{"formula": "CsBaBiTeO6", "sg": "P4/nmm", "xc": "r²SCAN", "shear modulus [GPa]": 45, "tensile modulus [GPa]": 110}
{"formula": "DyGaZn", "sg": "P63/mmc", "xc": "r²SCAN", "shear modulus [GPa]": 63.9, "tensile modulus [GPa]": 152, "Poisson's ratio": 0.19, "D_calc [g cm⁻³]": 8.29, "bulk modulus B [GPa]": 79.5, "universal anisotropy": 0.43}
{"formula": "bixbyite Ho2O3", "expt.": "shear modulus = 65.5 GPa (extrapolated to zero porosity, at room temperature, by sonic resonance, on a polycrystal), Young's modulus = 175 GPa, Poisson's ratio = 0.29 (polycrystal, sonic resonance), density = 8.41 g/cm³, bulk modulus = 134 GPa (293 K)", "xc": "r²SCAN", "shear modulus [GPa]": 70.0, "tensile modulus [GPa]": 183, "Poisson's ratio": 0.31, "D_calc [g cm⁻³]": 8.61, "bulk modulus B [GPa]": 159, "universal anisotropy": 0.12}
{"formula": "B2K2La2O7", "sg": "P21/c", "xc": "r²SCAN", "shear modulus [GPa]": 37, "tensile modulus [GPa]": 96}
{"formula": "Cr6Ga4Pd", "sg": "Cmc21", "xc": "r²SCAN", "shear modulus [GPa]": 65, "tensile modulus [GPa]": 159}
{"formula": "Be2F8K2Pb", "sg": "R-3m", "expt.": "density = 4.29 g/cm³ (palmierite type, X-ray diffraction)", "xc": "r²SCAN", "shear modulus [GPa]": 22.2, "tensile modulus [GPa]": 58.0, "Poisson's ratio": 0.31, "D_calc [g cm⁻³]": 4.39, "bulk modulus B [GPa]": 49.6, "universal anisotropy": 0.24}
{"formula": "NaInCr2O8·2H2O", "sg": "C2/m", "xc": "r²SCAN", "shear modulus [GPa]": 20.9, "tensile modulus [GPa]": 54.2, "Poisson's ratio": 0.30, "D_calc [g cm⁻³]": 3.30, "bulk modulus B [GPa]": 39.8, "universal anisotropy": 1.6}
{"formula": "SbTeY", "sg": "P4/nmm", "xc": "r2SCAN+rVV10", "shear modulus [GPa]": 32.7, "tensile modulus [GPa]": 84.3, "Poisson's ratio": 0.29, "D_calc [g cm⁻³]": 6.70, "bulk modulus B [GPa]": 66.5, "universal anisotropy": 1.6}
{"formula": "La3Cu2Sn2", "sg": "Immm", "xc": "r²SCAN", "shear modulus [GPa]": 25.5, "tensile modulus [GPa]": 67.1, "Poisson's ratio": 0.32, "D_calc [g cm⁻³]": 6.71, "bulk modulus B [GPa]": 60.2, "universal anisotropy": 0.95}
{"formula": "AlC2SZr4", "sg": "P-6m2", "xc": "r²SCAN", "shear modulus [GPa]": 110, "tensile modulus [GPa]": 264, "Poisson's ratio": 0.20, "D_calc [g cm⁻³]": 5.65, "bulk modulus B [GPa]": 147, "universal anisotropy": 0.02}
{"formula": "GeHfSc3Si7", "sg": "Pmm2", "xc": "r²SCAN", "shear modulus [GPa]": 80.0, "tensile modulus [GPa]": 190, "Poisson's ratio": 0.19, "D_calc [g cm⁻³]": 4.80, "bulk modulus B [GPa]": 95.2, "universal anisotropy": 0.87}
{"formula": "Ca6Ge2O", "sg": "Fm-3m", "xc": "r²SCAN", "shear modulus [GPa]": 42.2, "tensile modulus [GPa]": 97.0, "Poisson's ratio": 0.15, "D_calc [g cm⁻³]": 3.05, "bulk modulus B [GPa]": 46.1, "universal anisotropy": 0.02}
{"formula": "Te3Y2", "sg": "C2/m", "xc": "r2SCAN+rVV10", "shear modulus [GPa]": 24.2, "tensile modulus [GPa]": 59.5, "Poisson's ratio": 0.23, "D_calc [g cm⁻³]": 5.39, "bulk modulus B [GPa]": 36.6, "universal anisotropy": 0.33}
{"formula": "N4Sc4Ti", "sg": "I4/m", "xc": "r2SCAN+rVV10", "shear modulus [GPa]": 126, "tensile modulus [GPa]": 307}
{"formula": "AlCaLa2O", "sg": "P4/mmm", "xc": "r²SCAN", "shear modulus [GPa]": 41.1, "tensile modulus [GPa]": 102, "Poisson's ratio": 0.24, "D_calc [g cm⁻³]": 4.88, "bulk modulus B [GPa]": 64.9, "universal anisotropy": 0.23}
{"formula": "Hf2O6Ti", "sg": "Pbcn", "xc": "r²SCAN", "shear modulus [GPa]": 74, "tensile modulus [GPa]": 194}